| crystal | space group | system | experiment | method | result |
|---|---|---|---|---|---|
| Re3B | Cmcm | - | volume = 12.21 Å³/atom (diffraction) | hybrid DFT (HSE06) | cell volume per atom 12 A^3/atom |
| NaPO3 | P-1 | Cl on O's site, site 2i at 0.13 0.73 0.51 | - | r2SCAN with HSE06 band edges | ZPL position for hole capture by a center of charge -1 4.28 eV; Franck–Condon shift for hole capture at charge -1 1.83 eV; average vibrational quantum for hole capture by a center of charge -1 65 meV; lower bound on the HR factor for hole capture at charge -1 28.1; classical NMP hole-capture barrier (initial charge state -1) 0.82 eV; emission peak energy for radiative hole capture in charge state -1 2.45 eV |